DFT results

KCoScBr6 (C2) / HSE06 / computed band gap 3.9 eV
La5AsP4 (Immm) / HSE06 / computed band gap 0.1 eV
chalcopyrite-type NaPN2 / HSE06 / computed band gap 6.2 eV
hexagonal Zr4GaC2S (P-6m2, #187) / r2SCAN / computed band gap 0.0 eV
GdAgTe2 (P-421m) / HSE06 / computed band gap 1.5 eV
monoclinic bismuth scandium gallium oxide Bi2ScGaO6 (P21/c, #14) / r2SCAN / computed band gap 3.2 eV
orthorhombic SrCaNi2Ag2Si4 (C222, #21) / vdW-DF-cx / computed band gap 0.0 eV
MgBeZn2Te4 (R3m) / HSE06 / computed band gap 2.6 eV
orthorhombic GeS2 (Cmc21, #36) / HSE06 / computed band gap 1.3 eV; vs observed: GeS2 (amorphous): optical gap = 3.15 eV
rhombohedral cadmium mercury zinc telluride CdHg3Zn3Te7 (R3m, #160), -1.2% biaxial strain in the (0001) plane / PBEsol / computed band gap 0.0 eV
monoclinic manganese scandium oxide MnScO3 (P21/c, #14) / HSE06 / computed band gap 2.8 eV
AlGa3O4 (C2) / DD-r2SCANH / computed band gap 4.5 eV
triclinic KAg2SbS3 (P-1, #2), on the r2SCAN structure / G0W0 from r2SCAN / computed band gap 2.8 eV
Lu5YO9 (P3m1), on the lattice of La5YO9 / PBEsol / computed band gap 2.9 eV
trigonal In2Al4P3As3 (P3m1, #156), on the lattice of Ga2Al4P3As3 / HSE06 / computed band gap 2.0 eV
NbO (Pm-3m), +0.5% uniaxial strain along [111] / PBEsol+DMFT / computed band gap 0.0 eV; vs observed: unstrained NbO (Pm-3m): band gap = 0 eV (a metal, no gap)
Rb3AcU2O9 (P-3m1) / HSE06 / computed band gap 3.7 eV
CdHg4Se3Te2 (Imm2), -0.8% biaxial strain in the (001) plane / LDA / computed band gap 0.0 eV
tetragonal cerium protactinium sulfide Ce4PaS10 (I4/m, #87) / HSE06 / computed band gap 1.1 eV
orthorhombic Ag2SF (Imma, #74) / HSE06 / computed band gap 0.0 eV
SmBrClF (R3m) / HSE06 (remark: 4f levels left out) / computed band gap 5.2 eV
monoclinic Mg2Cd4SeSTe4 (C2, #5) / PBEsol0+SOC / computed band gap 1.7 eV
Ca2La2Pd2CuAg (Cm) / r2SCAN+SOC / computed band gap 0.0 eV
tetragonal Zn5S4Te (I-4, #82), (100)-oriented surface, 8.7 Å film / r2SCAN+D3(BJ) / computed band gap 2.2 eV
triclinic barium titanium oxide BaTi8O16 (P-1, #2) / r2SCAN+U / computed band gap 0.6 eV
triclinic SbSe3 (P-1, #2) / r2SCAN+rVV10 / computed band gap 1.0 eV
orthorhombic lithium nickel fluoride Li3Ni2F7 (Cmc21, #36) / HSE06 / computed band gap 6.4 eV
Cs2NaTmBr6 elpasolite / HSE06 (remark: 4f levels left out) / computed band gap 5.7 eV
rhombohedral TiHSeBr (R3m, #160) / HSE06 / computed band gap 1.8 eV
tetragonal strontium tin oxide Sr4Sn3O10 (I4/mmm, #139) / GW (G0W0 from r2SCAN) / computed band gap 4.2 eV
rhombohedral CaSiF6 (R-3, #148) / HSE06 / computed band gap 10.2 eV
trigonal intermetallic WMo2 (P-3m1, #164) / r2SCAN / computed band gap 0.0 eV